Computed values

Calculations on MgPdAu6 (space group I4/mmm) with TM yield a volume of 17 A^3/atom.
Calculations on tantalum pentachloride (space group C2/m) with vdW-DF-cx yield a volume of 28 A^3/atom. When it is measured, the volume is 26.38 Å³/atom (193 K, diffraction).
Calculations on As1 Bi1 P2 Zr4 (space group P6̄m2) with r2SCAN yield a volume of 21 A^3/atom.
With SCAN, we obtain for Sc2HfRh2 (space group P-3m1) a volume of 19 A^3/atom.